caesium tetrachlorocuprate (Cs₂CuCl₄) (space group Pnma, #62); r2SCAN+D4; volume 32 Å³/atom; vs experiment: volume 32.85 Å³/atom (diffraction)
LaReN2 (space group P4/mmm); DFT-r2SCAN; volume 14 Å³/atom
ordered Mg₀.₂₅Zn₀.₇₅Se₀.₅Te₀.₅ (space group P3m1, #156), P = 2 GPa; DFT-HSE06; volume 26 Å³/atom
Sc₃Ni₄Zn₂ (space group C2/m, #12); HISS+SOC; volume 15 Å³/atom
LiMgInTe₃ (space group P1, #1); HSEsol; volume 33 Å³/atom
CsBa₂Ta₃O₁₀ (space group P4/mmm, #123); DFT-r2SCAN; volume 16 Å³/atom
Sr₂PtPd₃ (space group R3̄m, #166); DFT-HSE06; volume 20 Å³/atom
Li₂PbGeS₃Se (space group Cm, #8); DFT (LDA); volume 21 Å³/atom
SrZn2Al2Ge2 (space group P-3m1); DFT-r2SCAN; volume 22 Å³/atom
InZrAg (space group P6₃/mmc, #194); DFT (LDA); volume 19 Å³/atom
Gd2O3 (space group Ia-3); PBE+D3; volume 16 Å³/atom; vs experiment: volume 15.70 Å³/atom (diffraction)
Sc₆Ni₂Pd (space group Immm, #71); DFT-r2SCAN; volume 19 Å³/atom
Mo4IrCoSi2 (space group P-4m2); DFT-r2SCAN; volume 14 Å³/atom
SrLaAu₂Sb₂ (space group P3̄m1, #164); revTPSS; volume 27 Å³/atom
LaMnFeGe₂ (space group I4̄m2, #119); DFT-r2SCAN; volume 19 Å³/atom
LaMg₂GaO₅ (space group P1̄, #2); DFT-r2SCAN; volume 11 Å³/atom